According to r2SCAN, ScRhCuSi<sub>2</sub> (I-4m2) has an imaginary part of the interband dielectric function at 0.5 eV of 59, an imaginary part of the interband dielectric function at 0.75 eV of 46, an imaginary part of the interband dielectric function at 1 eV of 31, an imaginary part of the interband dielectric function at 1.25 eV of 24, an imaginary part of the interband dielectric function at 1.5 eV of 17 and an imaginary part of the interband dielectric function at 2 eV of 14.

According to r²SCAN+rVV10, SrV<sub>2</sub>F<sub>12</sub> (P-4m2) has a density of states effective mass for electrons of 8.4 mₑ, a N<sub>c</sub> at 300 K of 6.1e+20 per cm³, an energy distance from the lowest conduction band to the next of 0.02 eV, a hole effective mass m<sub>p</sub>* of 30 mₑ, a hole density-of-states effective mass of 16 mₑ and an effective density of states at the valence band edge at 300 K of 1.6e+21 per cm³.

At the r²SCAN+U level, MnZrTaO<sub>6</sub> (P4<sub>2</sub>nm) shows an absolute local spin moment on Mn including SOC of 3.40 μB.

At the r2SCAN level, GeSiO4 (I-4) (remark: signs depend on the cell's orientation) shows an ionic contribution to the Pockels coefficient r<sub>63</sub> of -0.42 pm/V, an ionic contribution to the Pockels coefficient r<sub>41</sub> of -0.33 pm/V, an ionic contribution to the Pockels coefficient r<sub>51</sub> of 0.61 pm/V and an ionic contribution to the Pockels coefficient r<sub>13</sub> of 0.40 pm/V.

According to r²SCAN+U, triclinic cupric tungstate (remark: without LO-TO splitting) has a highest optical phonon frequency at Γ of 906 cm⁻¹. Experimentally, it has a highest zone-centre phonon of 906 cm⁻¹ (single crystal, Raman scattering).

According to r²SCAN+U, natrochalcite-type NaNi<sub>2</sub>H<sub>3</sub>S<sub>2</sub>O<sub>10</sub> has a distance to the convex hull of 0.0 meV/atom and a D<sub>calc</sub> of 3.46 g/cm³.

According to r2SCAN, Y<sub>7</sub>Pd<sub>2</sub>Zn (P4/mbm) has a net spin moment of 0.13 Bohr magnetons per atom.

According to r²SCAN+U+rVV10, NaMn<sub>3</sub>Cl<sub>8</sub> (C2/m) has a bulk elastic modulus of 20 GPa.

At the r²SCAN+rVV10 level, Cs<sub>3</sub>LaNp<sub>2</sub>Se<sub>6</sub> (C2/m) shows a density of states effective mass for electrons of 0.71 mₑ, a N<sub>c</sub> at 300 K of 1.5e+19 per cm³, an energy distance to the next-lowest conduction band with the same spin orientation of 0.35 eV, an energy distance to the bottom of the conduction band of opposite spin of 0.25 eV, a hole effective mass m<sub>p</sub>* of 1.3 mₑ and a hole density-of-states effective mass of 1.5 mₑ.

At the r2SCAN level, LaPdSi2 (Cmcm) shows an average net Bader charge per La atom of 1.53 e, an average net Bader charge per Pd atom of -1.16 e and an average net Bader charge per Si atom of -0.18 e.

According to r²SCAN shifted to the HSE06 gap + SOC, Fr<sub>2</sub>ZnGe (Cmcm) has a n(0) of 3.24, a high-frequency dielectric constant of 10.5, a refractive index at 589 nm of 3.62, a long-wavelength birefringence of 0.589, a refractive-index anisotropy at 589 nm of 0.749 and an energy at which direct absorption first reaches 1 per micrometre of 0.98 eV.

At the HSE06+BSE level, SOBr<sub>2</sub> (P2<sub>1</sub>/c) (1 GPa) shows an E<sub>b</sub> (lowest direct exciton) of 1.223 eV and an energy of the first bright exciton of 2.405 eV.